| Crystal | Space group | Case | measured | Theory | Remark | Result |
|---|---|---|---|---|---|---|
| CaAu2GeSe4 | I222 | - | - | HSE06 + spin-orbit coupling | - | undoped Seebeck coefficient at 900 K in the density-of-states scattering model -198 μV/K |
| BaLa2Ta2N6 | I4/mmm | - | - | DFT-r2SCAN | - | bulk modulus 135 GPa |
| PbNaRbF6 | P312, #149 | - | - | DFT-r2SCAN | - | hole effective mass in the ab plane 44 m₀; c-axis hole effective mass 14 m₀ |
| NiO | I4/mmm, #139 | ↑↑↓ | NiO (Fm-3m): ordered moment 2.2 μB (for Ni, 300 K, magnetic X-ray scattering) | HSEsol | - | largest on-site spin moment 1.679 Bohr magnetons |
| InScO2Cl2 | Pmm2, #25 | - | - | r²SCAN+rVV10 | - | mean Bader charge on scandium atoms 2.09 e; mean Bader charge on indium atoms 1.90 e; mean Bader charge on oxygen atoms -1.35 e; mean Bader charge on chlorine atoms -0.65 e |
| MnKRbF6 | F-43m, #216 | FM configuration | - | DFT-r2SCAN | - | calculated band gap E_g 3.57 eV |
| MgCdTe2 | Cm | In on Cd's site, site 2a at 0.75 0 0.25, in the growth that favours it most | - | r²SCAN+rVV10 with HSE06 band edges | - | energy of formation for net charge +1 with the electron chemical potential at the VBM -1.03 eV; energy of formation for net charge -1 with the electron chemical potential at the VBM 2.96 eV |
| Ta2SrLi2O7 | Cmcm, #63 | - | - | DFT-r2SCAN | - | rms displacement of Ta along the a axis at 298 K 0.062 angstrom; rms displacement of Ta along the b axis at 298 K 0.054 angstrom; u_rms of Ta along c at 298 K 0.054 angstrom; rms displacement of O along the a axis at 298 K 0.091 angstrom; rms displacement of O along the b axis at 298 K 0.084 angstrom; u_rms of O along c at 298 K 0.086 angstrom |
| Sn3Pt12Ta | P4/mmm, #123 | - | - | DFT-r2SCAN | - | η_Q(Ta) 0.00 |
| In3Pt4Sc | I4/mmm, #139 | - | - | DFT-r2SCAN | - | formation energy per atom -0.75 eV atom⁻¹ |
| Hf2CO | Fd-3m, #227 | (311) slab | - | DFT-r2SCAN | - | γ_surf 1.96 J/m^2 |
| CaRuSb2 | P4/nmm | - | - | DFT-r2SCAN | - | ε′(633 nm) -5.7; ε″(633 nm) 14 |
| ScInS2 | R-3m | Mg on Sc's site | - | DFT-HSE06 | - | (-/0) charge transition level above the VBM 0.00 eV; (-/0) charge transition level below the CBM 0.83 eV |
| C5H4Cl2Cu3N3 | P21/m | - | - | r²SCAN+rVV10 | - | density of states effective mass for electrons 3.2 m₀; conduction-band effective DOS at 300 K 1.5e+20 cm⁻³; energy separation to the next conduction band 0.00 eV; effective hole mass 12 m₀; valence-band density-of-states effective mass 13 m₀; N_V (300 K) 1.2e+21 cm⁻³ |
| IrSF | P3m1, #156 | - | - | HSE06 + spin-orbit coupling | - | intrinsic carrier density at 900 K 2e+15 cm⁻³ |
| Pt4Mg7La3 | C2/m, #12 | - | - | DFT-r2SCAN | - | mean La Bader volume 23.9 Å³; mean Mg Bader volume 9.4 Å³; mean Pt Bader volume 43.5 Å³ |
| ordered CuGa0.75Al0.25Se2 | P1, #1 | - | - | DFT-r2SCAN | signs depend on the cell's orientation | EO coefficient r52 1.61 pm/V; EO coefficient r22 0.12 pm/V; EO coefficient r12 -0.12 pm/V; EO coefficient r61 -0.12 pm/V; EO coefficient r33 -0.11 pm/V; EO coefficient r42 0.09 pm/V |
| Al12Bi2Ba6O27 | R3, #146 | - | - | r²SCAN shifted to the HSE06 gap + spin-orbit coupling | - | zero-frequency electronic refractive index 1.77; electronic part of the relative permittivity (ε_el) 3.12; n at 589 nm 1.80; optical birefringence (λ → ∞) 0.012; birefringence at 589 nm 0.011; V_d 34 |
| BiMg3I3 | Pm, #6 | - | - | PET-OMat-S (machine-learned potential) | - | wavenumber of the lowest-lying optical phonon at the Brillouin zone centre (negative if imaginary) 22.65 cm^-1 |
| Sn4Au2Pd | C2/m, #12 | - | - | DFT-r2SCAN | - | modulus of elasticity in shear 27.8 GPa; Young's modulus E 74.7 GPa; transverse contraction ratio 0.35; density ρ 10 g/cm3; bulk modulus under hydrostatic loading 80.3 GPa; universal anisotropy index A^U 2.0 |
| AuPbNaS2 | P2/c, #13 | - | - | r²SCAN+rVV10 | - | E above hull 38 meV/atom; E_coh 3.52 eV atom⁻¹; density ρ 6.68 g/cm3; E_form (SOC) -0.625 eV atom⁻¹ |
| Al4GaRhSc | P4/mmm, #123 | - | - | DFT-r2SCAN | metallic, and in good metals electrons carry most of the heat | electronic thermal conductivity from the Wiedemann–Franz law at 300 K 55 W/(m·K); B/G 1.55; longitudinal speed of sound 6.62 km s⁻¹; v_t 3.90 km s⁻¹; Debye sound velocity v_D 4.32 km s⁻¹; T_Debye 503 K; amorphous limit of the lattice thermal conductivity 1.2 W/(m·K) |
| Ti0.6Er0.4O1.8 on GaN | - | - | - | DFT-r2SCAN | a learned potential made the glass | gate insulator density ρ_ins 5.672 g/cm3; ε_∞ of the gate dielectric 4.333 |
| Cu2Cs2Te3 | P-1, #2 | - | - | r²SCAN+rVV10 | - | splitting of the top two valence bands 0.14 eV |
| AgAl5S8 | F-43m | - | - | DFT-r2SCAN | - | low-frequency dielectric constant 10.9 |
| FeMg2AsO6 | R3, #146 | - | - | r²SCAN+U | - | ⟨μ_spin(Fe)⟩ including induced moments 5 Bohr magnetons |
| Ti3Te2Se2 | C2/m | - | - | DFT-r2SCAN | - | net spin moment μ_S from a spin-orbit calculation 0.51 μB per formula unit |
| Ba2Nd2Cu2Ti2O11 | P4/mmm | - | - | DFT-r2SCAN | - | bulk modulus 147 GPa |
| Ca2YbB2O6 | C2/m, #12 | - | - | DFT-r2SCAN | - | bare plasma frequency ω_pl 0.72 eV; rms band velocity at the Fermi level 1.24 ×10⁵ m/s; product of resistivity and mean free path 245 ×10⁻¹⁶ Ω m²; plasma frequency along the direction where it is lowest 0.64 eV; largest principal plasma frequency 0.79 eV; ρ_0λ along the best axis 213 ×10⁻¹⁶ Ω m² |
| CsSbPoO6 | Imma, #74 | - | - | DFT-r2SCAN | - | m_h* (∥ a) 1.8 m₀; c-axis hole effective mass 3.5 m₀; hole effective mass along [010] 6.1 m₀ |
| Al9Cr2Ca | P6/mmm, #191 | - | - | DFT-r2SCAN | - | V_zz at the Ca nucleus 3.50 ×10²¹ V/m²; η_Q(Ca) 0.00; size of the Ca NMR quadrupolar coupling C_Q 3.45 MHz; highest zero-field quadrupole resonance frequency of the Ca nuclei 0.740 MHz; V_zz at the Cr nucleus 1.19 ×10²¹ V/m²; η_Q(Cr) 0.00 |
| AlNiSm3S7 | P63, #173 | - | - | DFT-r2SCAN | - | specific isochoric heat capacity c_v at T = 298 K 0.356 kJ/(kg K) |